Computed values

According to r²SCAN, Mg₂VO₄ (Imma) has a calculated density of 3.71 g/cm³, a formation energy ΔEcp relative to the most competing phases of 17 meV atom⁻¹ and a cohesive energy Ec of 5.62 eV per atom. Experiment gives Mg2VO4 (spinel, Fd-3m) a density of 3.66 g/cm³ (X-ray density).
According to r²SCAN, Cs₂KSbF₆ (Fm-3m) has a calculated density of 4.21 g/cm³, a formation energy ΔEcp relative to the most competing phases of 63 meV atom⁻¹ and a cohesive energy Ec of 3.80 eV per atom.
At the r²SCAN level, LaCeZn2As2O2 (P4mm) shows a calculated density of 6.56 g/cm³.
At the r²SCAN level, ZrTi₂N (Cmmm) shows a calculated density of 5.51 g/cm³, a formation energy ΔEcp relative to the most competing phases of -13 meV atom⁻¹, a cohesive energy Ec of 6.07 eV per atom and a density of states at the Fermi energy of 0.37 per eV per atom.
According to r2SCAN+rVV10, amorphous hafnium magnesium aluminum oxynitride (Hf₀.₅₄Mg₀.₃₁Al₀.₁₅O₀.₈₉₃N₀.₄₈₁) (remark: a learned potential made the glass) has a mass density (ρ) of 7.316 g/cm³, a Young's modulus of elasticity of 156.060 GPa, a mean coordination of the cations of 5.249, an avg. bond length of 2.071 Å and a formation energy E_f of -2.714 eV per atom.
According to r2SCAN+rVV10, amorphous lanthanum hafnium oxynitride (La₀.₅₄Hf₀.₄₆O₀.₉₉₅N₀.₄₉) (remark: a learned potential made the glass) has a mass density (ρ) of 7.57 g/cm³.
According to r²SCAN, La₆Ni₆P₁₇ (I-43m) has a calculated density of 5.37 g/cm³, a formation energy ΔEcp relative to the most competing phases of -29 meV atom⁻¹, a cohesive energy Ec of 4.80 eV per atom and a density of states at the Fermi energy of 0.21 per eV per atom.
At the r2SCAN+rVV10 level, a-Ga₀.₃₁In₀.₂₉Sn₀.₂₁Zn₀.₁₉O₁.₅₁ (remark: a learned potential made the glass) shows a mass density (ρ) of 6.165 g/cm³, a Young's modulus of elasticity of 108.478 GPa, a mean coordination of the cations of 5.150, an avg. bond length of 2.039 Å and a formation energy E_f of -1.815 eV per atom.
According to r²SCAN, LaCo3O6 (Cmcm) has a calculated density of 5.94 g/cm³, a formation energy ΔEcp relative to the most competing phases of -16 meV atom⁻¹ and a cohesive energy Ec of 5.48 eV per atom.
At the r2SCAN+U level, MgVO₂ (Fd-3m) shows a calculated density of 4.60 g/cm³ and a formation energy ΔEcp relative to the most competing phases of 3 meV atom⁻¹.
According to r2SCAN+rVV10, Na₄NpO₅ (I4/m) has a calculated density of 5.39 g/cm³, a formation energy ΔEcp relative to the most competing phases of -59 meV atom⁻¹ and a cohesive energy Ec of 4.83 eV per atom.
According to r2SCAN+D4, IrPt (R-3m) has a calculated density of 21.96 g/cm³, a formation energy ΔEcp relative to the most competing phases of 25 meV atom⁻¹ and a density of states at the Fermi energy of 1.23 per eV per atom.
According to r²SCAN, Sr₂Y₂Ag₂SeSTe₄ (Amm2) has a calculated density of 5.759 g/cm³, an avg. NN distance rNN of 2.797 Å, a unit cell dimension a of 10.76 Å, a b of 4.384 Å, a unit cell dimension c of 14.56 Å and a mean Ag–neighbor distance (4 nearest neighbors) of 2.698 Å.
According to r²SCAN, Zr₂Ge₃ (Pmmn) has a calculated density of 7.14 g/cm³, a formation energy ΔEcp relative to the most competing phases of 57 meV atom⁻¹, a cohesive energy Ec of 5.27 eV per atom and a density of states at the Fermi energy of 0.34 per eV per atom.
According to r²SCAN, amorphous Cu₀.₅₅Zr₀.₄₅ alloy (remark: a learned potential made the glass) has a mass density (ρ) of 7.513 g/cm³, a mean coordination of 12.067, an avg. bond length of 2.869 Å and a formation energy E_f of -0.057 eV per atom.
According to r2SCAN+U, Li4Ni3Ti5O16 (P2/m) has a calculated density of 4.04 g/cm³ and a formation energy ΔEcp relative to the most competing phases of 19 meV atom⁻¹.
According to r²SCAN, Ba₈Sr₂₃VO₃₂ (P4/mmm) has a calculated density of 5.28 g/cm³, a formation energy ΔEcp relative to the most competing phases of 78 meV atom⁻¹ and a cohesive energy Ec of 5.22 eV per atom.
At the r2SCAN+D4 level, laitakarite (Bi₄Se₂S) shows a calculated density of 8.05 g/cm³, a formation energy ΔEcp relative to the most competing phases of 12 meV atom⁻¹ and a density of states at the Fermi energy of 0.08 per eV per atom. In the lab, it shows a density of 8.12 g/cm³ (laitakarite).
According to r2SCAN+U, Fe₃VO₇ (R3) has a calculated density of 4.23 g/cm³ and a formation energy ΔEcp relative to the most competing phases of 21 meV atom⁻¹.
At the r²SCAN level, amorphous Cu₀.₅₉B₀.₂₁Pd₀.₁₃Zr₀.₀₇ alloy (remark: a learned potential made the glass) shows a mass density (ρ) of 8.454 g/cm³ and a formation energy E_f of -0.013 eV per atom.
At the GGA-PBEsol level, NiF3 (Pm-3m) shows a calculated density of 3.820 g/cm³, an avg. NN distance rNN of 1.846 Å, a unit cell dimension a of 3.691 Å and an avg. NN distance at the Ni site (6 neighbors) of 1.846 Å.
According to r²SCAN, LiTaO₂ (P6₃/mmc) has a calculated density of 9.63 g/cm³, a formation energy ΔEcp relative to the most competing phases of -28 meV atom⁻¹ and a cohesive energy Ec of 6.39 eV per atom.
At the r²SCAN level, BaSrZrO₄ (Cm) shows a calculated density of 5.62 g/cm³ and a cohesive energy Ec of 6.37 eV per atom.
At the r²SCAN level, Sr₄TaV₃O₁₂ (Im-3m) shows a calculated density of 6.11 g/cm³, a formation energy ΔEcp relative to the most competing phases of 7 meV atom⁻¹ and a cohesive energy Ec of 6.28 eV per atom.
According to r²SCAN, V₂O₅ (P4/n) has a calculated density of 3.41 g/cm³, a formation energy ΔEcp relative to the most competing phases of -67 meV atom⁻¹ and a cohesive energy Ec of 5.84 eV per atom. As measured, V2O5 (Pmmn) has a density of 3.4 g/cm³ (given as relative density) and a cohesive energy of 5.68 eV per atom (atomization enthalpy at 298 K, from measured heats, thermochemical cycle).
According to r²SCAN, TlCuZn₂O₄ (I-42m) has a calculated density of 7.24 g/cm³, a cohesive energy Ec of 3.55 eV per atom and a density of states at the Fermi energy of 0.332 per eV per atom.
According to r²SCAN, TaMn₂B₄ (Immm) has a calculated density of 8.98 g/cm³, a formation energy ΔEcp relative to the most competing phases of -13 meV atom⁻¹, a cohesive energy Ec of 6.17 eV per atom and a density of states at the Fermi energy of 0.24 per eV per atom.
According to r²SCAN, Tm4Rh7Ge6 (Im-3m) has a calculated density of 10.73 g/cm³, a formation energy ΔEcp relative to the most competing phases of -69 meV atom⁻¹ and a density of states at the Fermi energy of 0.47 per eV per atom.
At the r2SCAN+rVV10 level, orthorhombic antiperovskite Sr₃SiO shows a calculated density of 4.02 g/cm³, a formation energy ΔEcp relative to the most competing phases of -24 meV atom⁻¹ and a cohesive energy Ec of 4.23 eV per atom.
At the r²SCAN level, cubic La₂O₃ (Ia-3) shows a calculated density of 5.87 g/cm³ and a cohesive energy Ec of 6.96 eV per atom. In experiments on it, the density is 5.898 g/cm³ (cubic). In experiments on La2O3 (P-3m1), the cohesive energy is 7.03 eV per atom (with the zero-point motion left in, extrapolated to 0 K, from enthalpies of formation and atomisation).
According to r2SCAN+U, Ba2CuUO6 (I4/m) has a calculated density of 7.50 g/cm³ and a formation energy ΔEcp relative to the most competing phases of 16 meV atom⁻¹.
According to r²SCAN, BaCoGaN₂ (C2/c) has a calculated density of 6.13 g/cm³, a formation energy ΔEcp relative to the most competing phases of 178 meV atom⁻¹ and a cohesive energy Ec of 4.25 eV per atom.